Values from experiment

## AcH2 (fcc, Fm-3m, 12 atoms per cell)
Lab-measured results
cell volume: 182.3 Å³

## Ni3Ti (eta, hexagonal, P63/mmc, Z = 4)
Lab-measured results
cell volume: 187.6 Å³

## C5H3F3NO (P-1, 26 atoms per cell, 294 K, diffraction)
Lab-measured results
cell volume: 276.6 Å³

## TiAlPt (P63/mmc, 6 atoms per cell, single crystal, single-crystal X-ray diffraction)
Lab-measured results
cell volume: 91.64 Å³

## BaCoS2 (P4/nmm, 8 atoms per cell, diffraction)
Lab-measured results
cell volume: 186.6 Å³

## Cs3O (hexagonal, P63/mcm, 8 atoms per cell, single crystal, 298 K, X-ray diffraction)
Lab-measured results
cell volume: 502 Å³

## Sm3Ga2Ni6 (Im-3m, 44 atoms per cell, diffraction)
Lab-measured results
cell volume: 723.7 Å³

## ZnSiP2 (chalcopyrite, I-42d, Z = 4, 298 K)
Lab-measured results
cell volume: 304.5 Å³

## GeSb2Te4 (R-3m, hexagonal axes, 21 atoms per cell, powder, X-ray diffraction)
Lab-measured results
cell volume: 644 Å³

## Ho3GaO6 (Cmc21, Z = 4, diffraction)
Lab-measured results
cell volume: 530.1 Å³

## Tm (hcp, P63/mmc, 2 atoms per cell)
Lab-measured results
cell volume: 60.2 Å³

## C (Fd-3m, 8 atoms per cell, 293 K, diffraction)
Lab-measured results
cell volume: 45.37 Å³

## Se (gray hexagonal, P3121, 3 atoms per cell)
Lab-measured results
cell volume: 81.78 Å³

## Co2MnGe (Fm-3m, Z = 4)
Lab-measured results
cell volume: 190 Å³

## CaH2 (Pnma, Z = 4, 150 K, diffraction)
Lab-measured results
cell volume: 146.9 Å³

## EuCu4Al8 (ThMn12 type, I4/mmm, Z = 2)
Lab-measured results
cell volume: 404.5 Å³

## NdCrO3 (Pnma, Z = 4, diffraction)
Lab-measured results
cell volume: 228.7 Å³

## TlH4NCl4 (I41/a, 40 atoms per cell, diffraction)
Lab-measured results
cell volume: 769 Å³

## FeAsH4O6 (Pbca, Z = 8, 293 K, diffraction)
Lab-measured results
cell volume: 931.4 Å³

## LiLuF4 (I41/a, Z = 4)
Lab-measured results
cell volume: 277.6 Å³

## CsSn2Cl5 (I4/mcm, 32 atoms per cell, diffraction)
Lab-measured results
cell volume: 989.2 Å³

## SmMnSi (P4/nmm, Z = 2, powder X-ray diffraction)
Lab-measured results
cell volume: 118.8 Å³

## MgPo (P63/mmc, 4 atoms per cell)
Lab-measured results
cell volume: 115.7 Å³

## CaMnBi2 (P4/nmm, Z = 2)
Lab-measured results
cell volume: 224.4 Å³

## Ba2Co2Fe12O22 (Y-type, R-3m, hexagonal axes, 114 atoms per cell)
Lab-measured results
cell volume: 1302 Å³

## H7C6O3F (P212121, Z = 4, 293 K, diffraction)
Lab-measured results
cell volume: 604.5 Å³

## KZnP (P63/mmc, Z = 2, diffraction)
Lab-measured results
cell volume: 146.9 Å³

## MgCl2 (chloromagnesite, R-3m, hexagonal axes, 9 atoms per cell, 298 K, X-ray diffraction)
Lab-measured results
cell volume: 203.3 Å³

## CaS (rocksalt, Fm-3m, 8 atoms per cell, 298 K)
Lab-measured results
cell volume: 182.3 Å³

## TiHg (AuCu (L1_0) type, P4/mmm, Z = 1)
Lab-measured results
cell volume: 36.59 Å³

## TlBa2CaCu2O7 (1212 type, single Tl-O layer, P4/mmm, 13 atoms per cell, nominal O7)
Lab-measured results
cell volume: 188.5 Å³

## TmPdIn (Fe2P type, P-62m, Z = 3)
Lab-measured results
cell volume: 187.8 Å³